Computed values

r²SCAN run on orthorhombic LiGaSe₂ finished: maximum Pockels coefficient r_max = 2.38 pm/V, max. electro-optic FOM (n³r) = 29.5 pm/V, maximum electro-optic figure of merit n³r/ε (ε along the field) = 3.60 pm/V
r2SCAN+rVV10 run on Eu(OH)₂I (P2₁/m) finished: Eu-site μ_spin magnitude (incl. SOC) = 6.14 Bohr magnetons, total spin mag. moment incl. SO coupling = 6.23 μB per formula unit
r2SCAN+U run on BaCo2Si2O7 (C2/c), at 300 K finished: κ_L along a in a single 100 nm grain = 1.1 W m-1 K-1, intragrain lattice thermal conductivity along b for a grain size of 100 nm = 1.5 W m-1 K-1, intragrain lattice thermal conductivity along c for a grain size of 100 nm = 1.5 W m-1 K-1
r2SCAN+rVV10 run on PrSnGe (Cmcm) finished: shear modulus μ = 43 GPa, Young's modulus of elasticity = 108 GPa
r2SCAN+U run on Na3Y2MoO6 (C2/m) finished: yttrium 4d occupation number per atom = 1.3, VBM-referenced center of mass of the occupied Y 4d partial DOS = -3.47 eV, molybdenum 4d occupation number per atom = 4.1, VBM-referenced center of mass of the occupied Mo 4d partial DOS = -2.48 eV, oxygen 2p occupation number per atom = 5.1, VBM-referenced center of mass of the occupied O 2p partial DOS = -2.89 eV
r2SCAN+rVV10 run on C₁₆H₁₂MnN₈ (C2/c) finished: n-type DOS effective mass = 6.0 mₑ, effective density of states at the conduction band edge at 300 K = 3.7e+20 cm^-3, spacing of the two lowest conduction bands in the spin channel of the CBM = 0.08 eV, effective hole mass for density of states calculations = 17 mₑ, N_V (300 K) = 1.7e+21 cm^-3, splitting between the top valence band and the next same-spin band = 0.30 eV
r2SCAN+U+rVV10 run on AgCrF6 (P-1) finished: electron band mass = 5.60 mₑ
HSE run on BaCu₂O₄ (I4₁/a), S-on-O substitution, substituted fraction x = 1/16 finished: calculated widest gap in the density of states around E_F = 1.646 eV, calculated occupied-unoccupied gap = 1.646 eV
r²SCAN run on VMnRuAl (F4̄3m) finished: V magnetic moment = -1.07 Bohr magnetons, Mn magnetic moment = 2.11 Bohr magnetons, Ru magnetic moment = 0.16 Bohr magnetons
r2SCAN + spin-orbit coupling run on YMoN₃ (C2/c), hole transport finished: highest power factor normalised by the relaxation time at 300 K = 5.2 ×10¹⁰ W/(m K² s), highest power factor normalised by the relaxation time at 600 K = 14 ×10¹⁰ W/(m K² s), highest power factor normalised by the relaxation time at 900 K = 23 ×10¹⁰ W/(m K² s)
GAM run on CuBS₂ (I4̄2d), In-on-Cu substitution, substituted fraction x = 1/10 finished: calculated widest gap in the density of states around E_F = 1.229 eV, calculated occupied-unoccupied gap = 0.539 eV; vs measured: CuBS2 (I-42d): optical gap 3.61 eV (at an unstated temperature, by diffuse reflectance, on a powder)
DD-RSH-CAM run on Cu₂BeSiSe₄ (I4̄2m), N-on-Se substitution finished: acceptor ionization energy (-1/0) = 0.08 eV, (-1/0) acceptor level below the conduction band = 2.02 eV
r²SCAN run on RhPt₂Au (P4/mmm) finished: rhodium 4d occupation number per atom = 8.1, occupied Rh 4d band center relative to the Fermi level = -2.90 eV, platinum 5d occupation number per atom = 9.0, occupied Pt 5d band center relative to the Fermi level = -3.20 eV, gold 5d occupation number per atom = 9.7, occupied Au 5d band center relative to the Fermi level = -4.31 eV
GGA-PBEsol run on SrCaMgAsP (Cmc2₁) (remark: doubtful) finished: mean electronic dielectric constant ε_∞ = 8.850, long-wavelength index of refraction (isotropic average) = 2.975
r2SCAN+rVV10 run on P4/nmm BaHBr(001) on Pc Ag2ZnSiS4(010) finished: W_sep = 0.307 J/m^2, minimum atom–atom distance between film and substrate = 2.56 Å, interface dipole barrier = -0.532 eV
r²SCAN run on La3YS4 (C2/m) finished: Y-site V_zz = 0.74 ×10²¹ V/m², Y quadrupolar asymmetry parameter η_Q = 0.37
rVV10 run on Cu₂Bi₂O₂SSe (P4mm), 2D sheet, thickness 1 layer finished: cleaving energy = 1.7 J/m^2
r2SCAN+rVV10 run on BaSrTiSe₄ (P2₁/m) finished: n-type DOS effective mass = 2.7 mₑ, effective density of states at the conduction band edge at 300 K = 1.1e+20 cm^-3, CB1–CB2 separation = 0.15 eV, effective mass of holes = 1.0 mₑ, effective hole mass for density of states calculations = 3.4 mₑ, N_V (300 K) = 1.6e+20 cm^-3
HSE run on Ag2MgGeTe4 (I-4) finished: electron band mass = 0.13 mₑ
r²SCAN run on Ca₄Zn₃Al (R3̄m) finished: real part ε_1 of the complex permittivity for 633 nm light = -1.4, absorptive part ε_2 of the complex permittivity for 633 nm light = 11
r2SCAN+rVV10 run on CaLa₂N (R3m) finished: shear modulus μ = 15.8 GPa, Young's modulus of elasticity = 41.7 GPa, Poisson's ratio = 0.32, ρ_calc = 4.61 g/cm³, modulus of hydrostatic compression = 37.6 GPa, A^U = 2.3
r2SCAN + spin-orbit coupling run on BaBOF₃ (P2₁/c), hole transport (remark: The holes are so heavy that they may hop rather than move in bands, which the calculation assumes) finished: thermopower S with 1e+18 carriers/cm³ at 600 K = 789 μV K⁻¹, thermopower S with 1e+19 carriers/cm³ at 600 K = 591 μV K⁻¹, thermopower S with 1e+20 carriers/cm³ at 600 K = 392 μV K⁻¹, thermopower S with 1e+21 carriers/cm³ at 600 K = 196 μV K⁻¹
r²SCAN run on LaPdAg₄ (F4̄3m) finished: imaginary part of the interband dielectric function at 0.5 eV = 79, imaginary part of the interband dielectric function at 0.75 eV = 47, imaginary part of the interband dielectric function at 1 eV = 38, imaginary part of the interband dielectric function at 1.25 eV = 20, imaginary part of the interband dielectric function at 1.5 eV = 17, imaginary part of the interband dielectric function at 2 eV = 11
r2SCAN+rVV10 run on P-6m2 MoP(10-10) on P21/c HfO2(11-1) finished: minimum atom–atom distance between film and substrate = 1.62 Å, interface dipole barrier = 0.892 eV
HSE run on Ba₂CuTeO₆ (I4/mmm) finished: calculated bandgap = 2.3 eV
SevenNet-l3i5 (machine-learned potential) run on SnGeSi (P3m1), biaxially strained by +2% in the (0001) plane, cell otherwise fixed finished: lowest optical phonon frequency at Γ (imaginary shown as negative) = 49.67 cm-1
r2SCAN+rVV10 run on Na₆PbBr₈ (Fm3̄m) finished: Pugh's ratio B/G = 1.68, longitudinal sound velocity = 3.04 km/s, S-wave velocity V_S = 1.75 km/s, Debye-averaged speed of sound = 1.94 km/s, Debye characteristic temperature = 191 K, minimum phonon thermal conductivity = 0.40 W m-1 K-1
r²SCAN run on CePt2AlSi (P4/nmm) finished: average Ce Bader charge = 1.63 e, average Pt Bader charge = -2.14 e, average Al Bader charge = 1.80 e, average Si Bader charge = 0.85 e
r²SCAN run on Zr₄Nb₂C₃As₃ (C2/c) finished: density of states at the Fermi level = 0.30 per eV per atom
r²SCAN run on Sc5Co4Rh (P4/mmm) finished: bare conduction-electron plasma energy E_p = 2.94 eV, minimum principal-axis bare plasma energy ħω_p,min = 2.38 eV, energy of the lowest-lying plasmon = 13.27 eV, absorptance averaged over the solar spectrum in the opaque limit = 47 %, daylight transmission at 10 nm thickness = 28 %, hyperbolic window width = 0.00 eV
r²SCAN run on CuReO₄ (I4₁cd) finished: mean atomic volume = 15 A^3/atom
r2SCAN+rVV10 with HSE06 band edges run on Sr2ZnSbP (P21/m), Li on Zn's site, in the growth that favours it most finished: energy of defect formation with the Fermi level at the gap centre = 0.51 eV